Computed values

Compound, Space group, Case, Functional, Remark, Result, expt.
CaMnP2O7, P-1, "(110) surface, ending in 2 O over Mn", r2SCAN+U, -, E − E_VBM of occupied surface states 0.32 eV; azimuthally averaged tensile surface stress 1.4 N/m, -
BiPtRhIrO6, #10, -, r²SCAN, -, shear modulus of elasticity 80 GPa; elastic modulus 214 GPa, -
CsPb2IF4, P4/mmm, -, r2SCAN shifted to the HSE06 gap, -, "direct absorption edge (α = 1 μm⁻¹) 3.56 eV; theoretical blueshift of the absorption onset from the bandgap 0.40 eV; direct absorption edge (α = 10 μm⁻¹) 4.58 eV; optical absorption coefficient for vertical transitions at a wavelength of 589 nm 0.00 per μm; ideal solar cell efficiency η (thickness L = 0.5 μm, direct absorption) 0.9 %", -
NdAl2C2, #164, -, r²SCAN, -, spectral width of the hyperbolic region 1.05 eV; C* 5; lightness in CIE L*a*b* colour space 58; redness (a*) 2; b* value -4; lowest of the three principal plasma energies 1.95 eV, -
Au2Zn3, #63, -, r²SCAN, -, single-crystal elastic constant C11 237 GPa; single-crystal elastic constant C12 87.7 GPa; single-crystal elastic constant C13 91.6 GPa; single-crystal elastic constant C22 158 GPa; single-crystal elastic constant C23 110 GPa; single-crystal elastic constant C33 162 GPa, -
tetragonal SrTiO3, I4/mcm, Mg on Ti's site, HSE, "sensitive to the host's soft mode; the perfect host can distort, which the reference lacks", metastable trap level Et − Ev (-2/-1) 0.34 eV; metastable trap depth Ec − Et (-2/-1) 3.05 eV, -
BaSb, #187, -, r2SCAN+rVV10, -, root-mean-square displacement of Ba along one axis at 0 K 0.042 Å; root-mean-square displacement of Sb along one axis at 0 K 0.043 Å, -
fergusonite YNbO4, -, "F substitutional on O, 8f lattice site located at 0.16, 0.29, 0.66", r2SCAN with HSE06 band edges, further charges may be stable, "E_ZPL (hole capture, initial charge 0) 4.08 eV; reorganization energy for hole capture by the q = 0 defect 0.93 eV; average phonon energy for hole capture in charge state 0 77 meV; lower-bound estimate of the Huang–Rhys parameter S for hole trapping in charge state 0 12.1; PL peak position for radiative hole capture by the 0 charge state 3.14 eV", -
MAX-phase Mo2GaC, -, (0001) plane strained biaxially by -1%, DFT-LDA, -, theoretical bandgap 0.0 eV, "unstrained Mo2GaC (P63/mmc): band gap = 0 eV (a metal, no gap)"
MoSeS, P-6m2, at 600 K, r2SCAN+rVV10, -, median speed of the phonons responsible for heat conduction along the easiest heat-flow direction 2.8 km s⁻¹; median τ of heat-carrying phonons along the κ_max direction 15 ps, -
Hf2Al4C5, #166, -, r²SCAN, -, reflectivity at 450 nm 23 %; reflectivity at 550 nm 44 %; reflectivity at 633 nm 40 %; reflectivity at 650 nm 38 %, -
CdBiSb, P1, -, r2SCAN+rVV10, -, single-crystal elastic constant C11 74.9 GPa; single-crystal elastic constant C12 22.1 GPa; single-crystal elastic constant C13 42.4 GPa; single-crystal elastic constant C22 72.7 GPa; single-crystal elastic constant C23 23.0 GPa; single-crystal elastic constant C33 76.5 GPa, -
AlB2-type ZrB2, -, "Ru substitutional on Zr, 1-in-8 replacement", OFR2, -, DOS near EF (about ±0.4 eV) 0.236 states/eV per atom, -
alpha-ZrSi, #62, -, r²SCAN, -, density of states at the Fermi level 0.22 per eV per atom, -
Zn2Sn2AsP3(110) surface, #5, "top layer half a layer of Zn, then As", r²SCAN, -, work function Φ 4.7 eV, -
SrAuIn2Ge, #107, -, PBEsol + spin-orbit coupling, -, temperature coefficient of resistivity at 300 K 0.34 % per K; resistivity ρ at T = 77 K 4.0 uOhm cm; 300 K resistivity of a 8 nm line along the most conductive of the three axes 32 uOhm cm; current-weighted average electron MFP ⟨ℓ⟩ at 300 K 13 nm; τ_Drude (300 K) 13 fs; electronic thermal conductivity from the Wiedemann–Franz law at 300 K 38 W/(m K), -
LiMgBrCl2, #11, -, r2SCAN+rVV10, -, energy above the convex hull 20 meV per atom; cohesive energy 3.52 eV/atom; D_calc 2.77 g/cm3, -
LaMg2Ge, P4/mmm, -, r²SCAN, -, bulk elastic modulus 49 GPa, -
CsRb2VO4, #121, at 2.5 gigapascals, DD-RSH-CAM, -, theoretical bandgap 7.6 eV, -
Sr2NbWN5, Cmc21, -, r²SCAN, -, electron effective mass me* along the a direction 1.1 mₑ; electron effective mass me* along the c direction 2.2 mₑ; electron effective mass along b 3.8 mₑ, -
Mg3HfTi2N6, #12, mobile electrons, HSE06 + spin-orbit coupling, -, Seebeck coefficient S at T = 600 K and doping concentration 1e+18 cm⁻³ -602 μV/K; Seebeck coefficient S at T = 600 K and doping concentration 1e+19 cm⁻³ -404 μV/K; Seebeck coefficient S at T = 600 K and doping concentration 1e+20 cm⁻³ -215 μV/K; Seebeck coefficient S at T = 600 K and doping concentration 1e+21 cm⁻³ -71 μV/K, -
Mo2CuRuNi2Ga2, #21, -, r²SCAN, -, DOS near EF (about ±0.2 eV) 0.706 states/eV per atom; G_Hill 49.77 GPa; Young's modulus (Voigt–Reuss–Hill average) 138.6 GPa; Hill-averaged Poisson ratio 0.393; polycrystalline longitudinal elastic wave velocity vl 5.402 km s⁻¹; transverse wave speed cT in a polycrystalline solid 2.270 km s⁻¹, -
Fe77P12Si11 metallic glass, -, -, r²SCAN, a learned potential made the glass, material density 6.990 g/cm3; mean coordination number 12.26; average bond length 2.558 Å; per-atom formation energy -0.109 eV/atom, -
ZrPd, #51, -, r²SCAN, -, volume per atom 18 Å³/atom, -